| composition | unit cell volume [Å³], experimental |
|---|---|
| CrSe (NiAs type, P63/mmc, Z = 2) | 70.74 |
| K3Bi2P3O12 (C2/c, Z = 4, 293 K, diffraction) | 1151 |
| CsUP3O11 (P21/c, Z = 4, diffraction) | 977 |
| Cu2Mg (C15 Cu2Mg type, Fd-3m, 24 atoms per cell) | 347 |
| K7NbS6O24 (R-3, hexagonal axes, Z = 3, diffraction) | 1829 |
| Ti (hcp, P63/mmc, 2 atoms per cell) | 35.5 |
| H5C4SN3 (P21/c, 52 atoms per cell, 150 K, diffraction) | 580.6 |
| Rb2KCoF6 (Fm-3m, 40 atoms per cell, powder, X-ray diffraction) | 681.5 |
| ScRh3B (Pm-3m, 5 atoms per cell, powder) | 67.92 |
| Ni9Te5Pb6O30 (P6322, 100 atoms per cell, diffraction) | 1235 |
| K2TaCuSe4 (Fddd, 64 atoms per cell, 293 K, diffraction) | 1851 |
| La3VPbO8 (Cmcm, Z = 4, 100 K, diffraction) | 829 |
| KTaS5 (P21/c, Z = 8, diffraction) | 1291 |
| C4H9O5N (P212121, Z = 4, 293 K, diffraction) | 648.2 |
| H10C5Cl2O2 (Cc, Z = 4, 140 K, diffraction) | 768.6 |
| C7H7BrO2 (P21, Z = 2, 100 K, diffraction) | 360.7 |
| CaS (Fm-3m, Z = 4, powder, 298 K) | 184.7 |
| CaH2C2O5 (P21/c, 80 atoms per cell, 293 K, diffraction) | 878.4 |
| HoSF (P4/nmm, 6 atoms per cell, single crystal, 293 K, single-crystal X-ray diffraction) | 96.65 |
| V3Si (Pm-3n, Z = 2, powder) | 105.2 |
| SmVO4 (I41/amd, 24 atoms per cell, diffraction) | 333.4 |
| K3Na(SO4)2 (P-3m1, 14 atoms per cell, single crystal, 90 K, single-crystal X-ray diffraction) | 199.5 |
| LaOs4P12 (filled skutterudite, Im-3, 34 atoms per cell) | 528.4 |
| Na3PS3O (Cmc21, Z = 4, diffraction) | 651.4 |
| TmInCu2 (Fm-3m, 16 atoms per cell, diffraction) | 276 |
| HoTe3 (Cmcm, 16 atoms per cell, 300 K, diffraction) | 465.1 |
| Ti2AlN (P63/mmc, Z = 2) | 105.4 |
| CuAlS2 (chalcopyrite, I-42d, Z = 4) | 297.1 |
| MgPr (CsCl type, Pm-3m, Z = 1) | 58.64 |
| CeO2 (CaF2 structure, Fm-3m, Z = 4) | 160.1 |
| W (β-W, Pm-3n, 8 atoms per cell, 298 K) | 128.5 |
| KNbS2 (P63/mmc, 8 atoms per cell) | 157.2 |